Calculated properties

- tetragonal HgSn2Se3 (space group I4/mmm): PET-OMat-S (machine-learned potential) polycrystalline shear modulus in the Voigt-Reuss-Hill approximation 16.96 GPa, VRH-averaged elastic modulus E 45.25 GPa, elastic stiffness c11 73.64 GPa, elastic stiffness c12 42.28 GPa, elastic stiffness c13 29.26 GPa, elastic stiffness c33 63.42 GPa
- tetragonal CsInO2 (space group I-42d): HSE06 theoretical band gap 3.37 eV
- trigonal Ta5W4 (space group P-3m1): HISS theoretical band gap 0.00 eV
- tetragonal Ni2B (space group I4/mcm): r2SCAN one-dimensional rms displacement of Ni atoms at 298 K 0.063 angstrom, one-dimensional rms displacement of B atoms at 298 K 0.076 angstrom
- tetragonal Mn2As (space group P4/nmm): SevenNet-l3i5 (machine-learned potential) formation energy -0.22 eV atom⁻¹
- monoclinic C2MgN2Se2 (space group P2_1/c), pressurized to 3 GPa: HSE06+D3 theoretical band gap 3.84 eV
- tetragonal Sc2Ag2Cu2InSn (space group P-4m2): r2SCAN V/N 17.7 Å^3/atom
- Ba3Pd2Bi4 (space group C2/m): r²SCAN+rVV10 Fermi-level DOS including spin-orbit effects 0.40 per eV per atom
- monoclinic Sc6Ge2BiTe3 (space group C2/m): r2SCAN elastic constant C11 139 GPa, elastic constant C12 29.4 GPa, elastic constant C13 34.1 GPa, elastic constant C22 127 GPa, elastic constant C23 54.1 GPa, elastic constant C33 120 GPa
- amorphous B71N29 at 2.458 g/cm³: r²SCAN+rVV10 (remark: a learned potential made the glass) cell pressure 1.3 GPa
- cubic MnCo7 (space group Fm-3m): r2SCAN V/N 11.2 Å^3/atom
- rhombohedral RbPrS2 (space group R-3m), T = 600 K: r²SCAN+rVV10 median mean free path of heat carriers 11 nm, median group velocity of heat-carrying phonons 2.1 km s⁻¹, median phonon scattering time for heat-carrying modes 5.3 ps
- cubic Ca12Zn6Al (space group Im-3): r2SCAN PDOS(E_F) of calcium 3d orbitals per eV per atom of Ca 0.41, PDOS(E_F) of zinc 3d orbitals per eV per atom of Zn 0.004, PDOS(E_F) of aluminum 3p orbitals per eV per atom of Al 0.69
- orthorhombic Ti13Si3 (space group Pmm2), neutral Ti-site vacancy (V_Ti) (site 7 of 9), 32-atom host supercell, Si-rich regime: PBEsol E_f 1.18 eV
- tetragonal W2MoCr (space group P4/mmm): r2SCAN asymmetry parameter of the electric field gradient at Cr 0.00, Cr quadrupolar coupling constant C_Q (absolute value) 5.14 MHz, position of the highest-frequency peak in the chromium NQR spectrum 2.57 MHz
- Sc4NiGe8 (space group Pmm2): r2SCAN mean imaginary part of the interband dielectric function from 800 to 2500 nm 39
- amorphous Ga0.5Si0.5O1.07N0.46/1L MoS2: dielectric-dependent PBE0 (remark: a learned potential made the glass; this method failed its lab check) theoretical gate dielectric bandgap 5.294 eV
- orthorhombic Tb6Ni2Sn (space group Immm): r2SCAN formation energy -0.42 eV atom⁻¹
- hexagonal ScFe6P4 (space group P-6m2): r2SCAN theoretical band gap 0.00 eV
- melt-quenched amorphous As42Se29Sb17Te12: r²SCAN+rVV10 (remark: a learned potential made the glass) mass density ρ_m 5.020 g cm⁻³, Young's modulus E 18.440 GPa, average coordination number 2.643, average nearest-neighbor bond length 2.575 angstrom, formation energy per atom (E_form) 0.002 eV atom⁻¹
- Na4AgF5 (space group Immm), Na on Ag's site, in the growth that favours it most: r²SCAN with HSE06 band edges (remark: Its formation energy is below zero at every Fermi level, so either the crystal takes up this defect in bulk, or a competing phase that would limit it isn't listed) defect formation energy ΔH_D,q (q = 0, E_F = E_V) -0.15 eV
- GaS (space group R3m): r²SCAN+rVV10 shifted to the HSE06 gap refractive index at 589 nm (E ⊥ c) 2.64, refractive index n in the crystallographic c direction at λ = 589 nm 2.62 [expt.: GaS (P63/mmc): refractive index = 2.715 (at 633 nm); GaS (beta, hexagonal layered, P63/mmc): refractive index = 2.79 (single crystal, at 570 nm, in the basal plane, 300 K, optical transmission and reflection)]
- cubic Gd4PdGa12 (space group Im-3m): r2SCAN density of states at the Fermi energy 0.19 per eV per atom
- monoclinic Na3SiTe3 (space group P2_1/c): r²SCAN+rVV10 energy above the convex hull 4 meV per atom, cohesive energy 3.05 eV atom⁻¹, mass per unit volume 3.75 g cm⁻³, E_form (SOC) -0.800 eV atom⁻¹ [expt.: density = 3.7 g/cm³ (K6Sn2Te6 type, direct density measurement)]